DFT results

Formula & Space group & Case & Theory & Remark & Result & expt. \\
\hline
Pb$_8$S$_5$Se$_5$Sn$_2$ & P-1, No. 2 & neutral sulfur on the selenium site (site 1 of 3), 40-atom cell & HSE06 & - & computed largest energy gap near the Fermi level 0.418 eV; computed ε(lowest unoccupied) − ε(highest occupied) 0.418 eV & - \\
ordered SnS$_{1.2}$Se$_{0.8}$ & P3m1, No. 156 & - & HISS & - & computed largest energy gap near the Fermi level 1.552 eV; computed ε(lowest unoccupied) − ε(highest occupied) 1.552 eV & SnS1.2Se0.8 (alloy, P-3m1): band gap = 1.71 eV (300 K, piezoreflectance) \\
Ge$_4$S$_2$SeTe & R3m, No. 160 & - & GW (G0W0 from r²SCAN) & - & computed largest energy gap near the Fermi level 0.461 eV; computed ε(lowest unoccupied) − ε(highest occupied) 0.461 eV & - \\
SnZnSe2 & P63mc & - & rVV10 & - & computed largest energy gap near the Fermi level 0.545 eV; computed ε(lowest unoccupied) − ε(highest occupied) 0.545 eV & - \\
scheelite-type YVO4 & I41/a & Sn substituting for Y, 1 in 4 & HSE06 & - & computed largest energy gap near the Fermi level 2.970 eV; computed ε(lowest unoccupied) − ε(highest occupied) 0.000 eV & undoped YVO4 (I41/amd): band gap = 3.7 eV (phosphor host, Eu activated) \\
zircon-type scandium vanadate & - & palladium at the vanadium position, 1 in 8 & DD-r²SCANH & doubtful & computed largest energy gap near the Fermi level 2.567 eV & undoped ScVO4 (I41/amd): optical gap = 3.49 eV (77 K, lowest band of the luminescence excitation spectrum) \\
As$_2$In$_8$P$_5$Sb & Amm2, No. 38 & - & r²SCAN+SOC & - & computed largest energy gap near the Fermi level 0.291 eV; computed ε(lowest unoccupied) − ε(highest occupied) 0.291 eV & - \\
alpha-Si3N4 & P31c & - & TASK & - & computed largest energy gap near the Fermi level 6.290 eV; computed ε(lowest unoccupied) − ε(highest occupied) 6.290 eV & optical gap = 5.6 eV (powder, diffuse reflectance edge) \\
Ge$_5$S$_3$SnTe$_3$ & P1, No. 1 & aluminum at the germanium position (site 3 of 5), 1 in 10 & HSE06 & - & computed largest energy gap near the Fermi level 0.403 eV; computed ε(lowest unoccupied) − ε(highest occupied) 0.000 eV & - \\
Ba$_3$O$_4$Pt & I4/mmm, No. 139 & neutral missing barium atom (4-fold site), 32-atom cell & mBEEF & - & computed largest energy gap near the Fermi level 2.307 eV; computed ε(lowest unoccupied) − ε(highest occupied) 0.000 eV & - \\
BiI$_6$NaTl$_2$ & R3, No. 146 & - & DD-RSH-CAM & - & computed largest energy gap near the Fermi level 3.701 eV; computed ε(lowest unoccupied) − ε(highest occupied) 3.701 eV & - \\
Ga8PAs7 & Cmm2 & neutral As-on-Ga antisite (site 4 of 4), 32-atom cell & CAM-B3LYP & - & computed largest energy gap near the Fermi level 2.848 eV; computed ε(lowest unoccupied) − ε(highest occupied) 2.848 eV & - \\